formula, space group, system, theory, remark, result, lab value
Ca4Rh8P7, P2_1/m, -, DFT-r2SCAN, -, 4d orbital population per Rh atom (occupied states) 8.4; occupied Rh 4d band centre relative to E_F -3.33 eV; 3p orbital population per P atom (occupied states) 3.7; occupied P 3p band centre relative to E_F -4.53 eV, -
spinel Ni2CoS4, -, -, DFT-r2SCAN, -, total magnon bandwidth W_mag 284 meV, -
Ge2SiN4, I-42d, -, G0W0+BSE, -, reflectance (589 nm) 14.43 %; refractive index at 589 nm 2.225, -
In6TeO12, R-3, -, DFT-r2SCAN, -, "bulk modulus divided by modulus of rigidity 2.59; longitudinal wave speed c_L 6.01 km/s; transverse elastic wave velocity v_t 3.03 km/s; average speed of sound 3.40 km/s; Debye temperature 438 K; κ_ph,min 1.3 W/(m K)", -
Ti2TaAl3, P-3m1, -, PET-OMAD-S (machine-learned potential), -, G_H 59.20 GPa; Young's modulus E in the Hill approximation 152.6 GPa; elastic constant C11 207.8 GPa; elastic constant C12 114.0 GPa; elastic constant C13 33.50 GPa; elastic constant C33 305.3 GPa, -
BaSnF6, R-3, Ni on Sn's site, DFT-HSE06, -, E(+1/0) - E_VBM 0.02 eV; E_CBM - E(+1/0) 7.82 eV; E(0/-1) - E_VBM 3.41 eV; E_CBM - E(0/-1) 4.43 eV; E(-1/-2) - E_VBM 4.42 eV; E_CBM - E(-1/-2) 3.43 eV, -
Hf2Ru3Sn, P4/mmm, -, DFT-r2SCAN, -, "resistivity × MFP, worst axis 224 ×10⁻¹⁶ Ω m²", -
Y2ScHfP4, P2/m, -, DFT-r2SCAN, -, average atomic basin volume of yttrium from Bader analysis 14.6 Å3; average atomic basin volume of scandium from Bader analysis 10.7 Å3; average atomic basin volume of hafnium from Bader analysis 13.6 Å3; average atomic basin volume of phosphorus from Bader analysis 27.4 Å3, -
La2Ni2Zn, P4/mbm, -, DFT-r2SCAN, -, reflectance at 450 nm 59 %; reflectance at 550 nm 61 %; reflectance at 633 nm 61 %; reflectance at 650 nm 62 %, -
AlAsO3, R-3, -, r2SCAN+rVV10, -, formation enthalpy -2.34 eV atom⁻¹, -
CoPd2, Cmcm, spins up-down-up-down, WC, -, net magnetization 0.00 μB per atom, -
CsRa2Cr2F11, I4/mmm, -, r2SCAN+U shifted to the HSE06 gap, -, static index of refraction (electronic only) 1.51; optical permittivity ε_opt 2.27; refractive index at 589 nm 1.52; Δn(λ → ∞) 0.007; optical birefringence at 589 nm 0.007; reciprocal dispersive power 81, -
CoIn2, I4/mcm, -, DFT-PBEsol, -, D_calc 8.752 g cm⁻³; mean nearest-neighbour (NN) spacing 2.650 Å; length of lattice vector a 6.233 Å; length of lattice vector c 5.637 Å; mean distance d_avg of the 10 nearest atoms from the Co site 2.684 Å, "CoIn2 (CuMg2 type, Fddd): density = 8.68 g/cm³"
(11-1) Tl4Si5O12 surface, C2/c, O termination above O and 2 O, DFT-r2SCAN, -, "surface relaxation Δz of the outer O atoms (relative to the slab center, outward positive) -0.33 Å", -
AgPSe4, P-1, -, r2SCAN+rVV10, -, 4d orbital population per Ag atom (occupied states) 9.5; occupied Ag 4d band center relative to the valence band maximum -4.75 eV; 3p orbital population per P atom (occupied states) 2.9; 4p orbital population per Se atom (occupied states) 4.4; occupied Se 4p band center relative to the valence band maximum -2.47 eV, -
C32H26O2, P-1, -, r2SCAN+rVV10, -, minimum carbon–hydrogen bond distance d_min 1.08 Å; C–C nearest-neighbor distance 1.35 Å; minimum carbon–oxygen bond distance d_min 1.35 Å, -
C8H6EuNO8, P-1, -, r2SCAN+rVV10, -, magnetic moment at the Eu site 5.97 μB, -
Sn4As6P, Cc, -, r2SCAN+rVV10, -, "resistivity × MFP, worst axis 152 ×10⁻¹⁶ Ω m²", -
Cd4Se3S, Pmn21, (100) surface, DFT-r2SCAN, -, surface energy γ 0.35 J m⁻², -
orthorhombic MnCoSi, -, +3% biaxial strain in the (001) plane, PET-OMat-S (machine-learned potential), -, average volume per atom 12.4 Å³ per atom, unstrained MnCoSi (Pnma): volume = 12.34 Å³/atom (diffraction)
K4BeP2, R-3m, -, r2SCAN and r2SCAN+rVV10, -, maximum polar LO phonon wavenumber 900 cm-1, -
LiTlNpBr5, C2/c, -, r2SCAN+U, -, energy above the convex hull 51 meV/atom; D_calc 4.91 g cm⁻³, -
ZrNb2Mn3, I4/mmm, -, MACE-MPA-0 (machine-learned potential), -, softest optical mode frequency at q = 0 (negative if unstable) 83.88 cm-1, -
TaPt3, Pmmn, -, DFT-r2SCAN, -, net magnetization 0.00 μB per atom, -
RhNi7, Fm-3m, -, DFT-PBEsol, -, softest optical mode frequency at q = 0 (negative if unstable) 126.8 cm-1, -
(101) ErNiRh2B surface, P4/mmm, no spin, DFT-r2SCAN, -, work function Φ 3.90 eV, -
RhCuAuZn, Pmmm, -, DFT-r2SCAN, -, formation enthalpy -0.21 eV atom⁻¹, -
Sr deposited on SiGe(110), -, -, DFT-r2SCAN, -, interfacial energy -0.83 J m⁻², -
YIn2Sc3O6, C2/m, -, AM05, doubtful: it includes the strain energy of another functional's geometry, energy relative to the composition-weighted average of YScO2 and InScO2 in their R-3m forms 23.90 meV/atom, -
amorphous H32N31B22Si15 at 1.967 g/cm³, -, -, DFT-r2SCAN, a learned potential made the glass, ε_s 5.34, -
Ir2In3, P-3m1, -, DFT-PBEsol, -, softest optical mode frequency at q = 0 (negative if unstable) 91.00 cm-1; ab-plane electron-phonon resistivity at 300 K 14.61 μΩ cm; 300 K lattice-scattering resistivity along c 29.08 μΩ cm; total EPC strength λ 0.417; electron mean free path λ (300 K) 6.994 nm, -
CeSe2S, P21/m, at 300 K, r2SCAN+rVV10, -, median group velocity of heat-carrying phonons along the direction of lowest thermal conductivity 1.2 km/s; median lifetime of phonons carrying heat along the worst-conducting direction 40 ps, -